Calculated properties

Task: estimate the PBEsol result for Zn2SSe (space group P3m1).
Answer: polycrystalline shear modulus in the Voigt-Reuss-Hill approximation 30.61 GPa, VRH Young's modulus 80.39 GPa, C11 114.8 GPa, C12 54.56 GPa and C13 42.47 GPa

Q: What does LDA (VWN) give for strontiofluorite (SrF2)?
A: The theoretical band gap E_g is 6.65 eV.

Q: What does r2SCAN+D4, averaged at 300 K give for Cd7Se6Br2 (space group P-4m2)?
A: The average hole effective mass is 1.04 mₑ.

Q: What does PBEsol give for rutile SnO2 (ε_biax = -3% in the (001) plane)?
A: The C33 is 410.2 GPa, the C44 is 101.9 GPa, the strain energy is 21.63 meV/atom, the average in-plane stress (tensile positive) is -9.449 GPa and the ν_VRH is 0.331.
When unstrained SnO2 (P42/mnm) is measured, the C33 is 449 GPa (single crystal, ultrasonic pulse superposition), the C44 is 103.7 GPa (single crystal) and the Poisson's ratio is 0.29 (298 K).

Q: What does PBE give for VW4Si10 (space group I4/mmm)?
A: The lattice parameter a is 3.212 Å, the cell parameter along the c axis is 39.30 Å, the density ρ is 8.742 g/cc, the average nearest-neighbor distance is 2.586 Å, the smallest first-neighbour distance of silicon is 2.487 Å and the longest Si–X distance (X = first-shell neighbor) is 2.670 Å.

Q: What does r²SCAN give for α-quartz SiO2?
A: The ε_∞ (r2SCAN) is 2.37.
As measured, it has an electronic permittivity of 2.4 (α-quartz).

Q: What does PBE give for Li2AlCrS4 (space group P-3m1)?
A: The magnetization M is 0.00 μB/atom.

Q: What does r²SCAN give for LaTcSi (space group P4/nmm)?
A: The volume per atom is 22.0 Å^3/atom.